DFT (PBEsol) predicts that Nb2W2CN (P4mm, No. 99) (remark: without LO-TO splitting) has an ω_max(Γ) of 651 1/cm.
r2SCAN+rVV10 gives SrYb2(PO4)2 (R-3m, No. 166) a net spin moment of 0.00 μB/atom.
r2SCAN meta-GGA gives Li3PSe4 (I-42m, No. 121) a net spin moment of 0.00 μB/atom.
HSE06 hybrid DFT predicts that TlSmS2 (R-3m, No. 166) (remark: 4f levels left out) has a calculated energy band gap of 2.15 eV.
DFT (PBEsol) gives cubic BaZrO3 (Pm-3m, No. 221) an orientationally averaged electronic relative permittivity ε_r,∞ of 4.944, a direction-averaged n(0) of 2.224 and a birefringence n_∥ − n_⊥ relative to the optic axis of 0.000. As measured, BaZrO3 (Pm-3m) has an electronic permittivity of 4.
DFT (PBE) predicts that CdZn2SeTe2 (I-4m2, No. 119) has an effective mass of electrons of 0.06 m_0.
DFT (PBE) gives InGa2AlO6 (R3, No. 146) a unit-cell parameter a of 5.132 Å and a cell length c of 13.82 Å.
DFT-LDA gives B2 PdCu (Pm-3m, No. 221) (uniaxial strain ε = -2% along [110]) a calculated energy band gap of 0.00 eV. In the lab, unstrained PdCu (Pm-3m) shows a band gap of 0 eV (metallic, no gap).
r2SCAN+rVV10 gives TaNCl2 (P21/m, No. 11) a formation energy from the elements of -1.46 eV per atom.
r2SCAN+U predicts that Li7CuFe2O10 (P-1, No. 2) has a maximum local moment m_max of 2.62 μ_B, a saturation magnetization of 0.00 T and an E(lowest non-FM order) − E(FM) of -6 meV per magnetic atom.
r2SCAN+rVV10 predicts that LiRaLaCl6 (P3, No. 143) has a low-frequency dielectric constant of 12.0.
DFT (PBEsol) predicts that Pb3SiSn4 (Cm, No. 8) has a D_calc of 6.661 g/cm^3, an average nearest-neighbor distance of 2.767 Å, a unit-cell parameter a of 15.37 Å, a lattice parameter b of 4.623 Å, a cell length c of 8.007 Å and a lattice parameter β (conventional cell) of 99.84 degrees.
MACE-MPA-0 (machine-learned potential) predicts that zinc-blende GaP (F-43m, No. 216) (ε_biax = +1.5% in the (001) plane) has a volume of 21.2 Å3/atom. As measured, unstrained GaP (F-43m) has a volume of 20.24 Å³/atom (diffraction).
r2SCAN meta-GGA gives BaTaS3 (P63/mmc, No. 194) a spectral width of the transparent region above the lowest plasmon frequency of 0.81 eV, a width of the hyperbolic energy window of 0.43 eV, a chroma of 6, a CIE L* of 61, a redness (a*) of -5 and a b* (yellowness/blueness) of -2.
DFT (PBE) gives zinc-blende GaAs (F-43m) (+2.25% shear strain between [110] and [001]) (remark: doubtful: the gap is so narrow that the bands may be inverted) a direction-averaged hole mass m_h (harmonic mean) of 0.059 m_0. Measurements on unstrained GaAs (zincblende, F-43m) find a hole mass of 0.48 m_e (298 K).
r2SCAN meta-GGA gives Ca2Ni3Ru3B4 (Cmmm, No. 65) a D_calc of 6.90 g/cm^3, a cohesion energy of 5.50 eV per atom and a total DOS at the Fermi energy of 0.22 per eV per atom.